Crystal; Symmetry; Case; lab value; Method; Result
Ra2AuSb; Fm-3m; -; -; DFT (r2SCAN); total magnetic moment per atom 0.00 μB per atom
half-Heusler ScAuSn; F-43m; -; -; optB88-vdW; calculated band gap 0.23 eV
NaAg3O2; Ibam; -; -; DFT (r2SCAN); "electron density-of-states effective mass 1.104 m₀; electron effective mass in the lightest direction 0.844 m₀; m*e along the heaviest axis 1.276 m₀; CB to CB+1 separation ΔE at the CBM k-point 1.14 eV; density of states effective mass of holes mdh 1.387 m₀; hole effective mass in the lightest direction 0.747 m₀"
germanium monotelluride; P63mc; -; "GeTe (R3m): density = 6.14 g/cm³; GeTe (distorted rock salt, R3m): band gap = 0.6 eV"; HSE06+D3; "calculated smallest direct band-gap energy Eg,dir 1.45 eV; bandgap calculated with spin–orbit coupling (SOC) 0.53 eV; mass density 4.82 g/cm^3; energy relative to competing phases 186 meV per atom"
CsAu3; R-3m; -; -; DFT (r2SCAN); "mass density 9.61 g/cm^3; energy relative to competing phases -10 meV per atom; cohesive energy (E_coh) 3.01 eV atom⁻¹; Fermi-level density of states 0.29 per eV per atom"
BaCu2S2; Pnma; -; -; r2SCAN+rVV10; "mass density 5.76 g/cm^3; energy relative to competing phases -9 meV per atom; cohesive energy (E_coh) 4.47 eV atom⁻¹"
Si2PF11; P3m1; -; -; BSE on r2SCAN; "P K-edge linear dichroism 1.828 Mb; BSE core-exciton binding energy of the first P K-edge peak 7.2 eV"
BaGaSbO; Pmc21; -; -; hybrid DFT (HSE06); "calculated smallest direct band-gap energy Eg,dir 1.64 eV; bandgap calculated with spin–orbit coupling (SOC) 1.50 eV"
ordered K1.5Li1.5P; R-3m; -; -; the RPA on the volume (on PBEsol's orbitals); V_RPA 26.22 Å³/atom
MgThN2; R-3m; -; -; DFT (r2SCAN); mean atomic volume 14.8 Å³/atom
ordered Sn0.5Ge0.5Se; Pmc21; isolated sheet, layer count 1; -; HSE06@PBE; calculated band gap 1.56 eV
Ca18CrS19; P-1; -; -; DFT (r2SCAN); mean atomic volume 22.8 Å³/atom
AlBAs2; P-4m2; pressurized to 4 GPa; -; GW (G0W0 from PBE); calculated Eg^dir 1.250 eV
ZrNbCN; I41md; -; -; DFT (PBEsol); bulk resistivity at room temperature 28.8 μΩ-cm
TaIrSn; F-43m; -; -; DFT (r2SCAN); "mass density 13.75 g/cm^3; energy relative to competing phases -182 meV per atom; cohesive energy (E_coh) 6.73 eV atom⁻¹"
Ni8H; P-3m1; -; -; DFT (r2SCAN); E_form 0.04 eV atom⁻¹
Ca2AuPb; P4/mmm; -; -; phonons alone in r2SCAN, at 300 K; r2SCAN electron mean free path at 300 K 11.0 nm
V2MoO8; P1; -; -; r2SCAN+rVV10; "mass density 3.80 g/cm^3; energy relative to competing phases 49 meV per atom; cohesive energy (E_coh) 5.82 eV atom⁻¹"
rhombohedral Sb; R-3m; -1% biaxial strain in the (0001) plane; -; SevenNet-0 (machine-learned potential); lowest optical-branch frequency at the BZ center (negative for an imaginary mode) 100.9 cm-1
Na3GaO3; C2/m; -; -; HSE06@PBE; calculated Eg^dir 4.192 eV
CrO; P42/mmc; -; -; PBE+U; "max. atomic moment 2.93 μB; magnetisation μ0M 0.00 T; energetic preference for ferromagnetism over the lowest-lying alternative ordering -203 meV per magnetic atom"
Sr4GeAs4; P-43n; -; -; DFT (r2SCAN); total magnetic moment per atom 0.00 μB per atom
TlAlTe2; I-4m2; -; -; DFT (PBE); total magnetic moment per atom 0.00 μB per atom
cadmium diarsenide; I4122; pressurized to 1.5 GPa; -; DFT (PBEsol); relative volume variation -3.105 %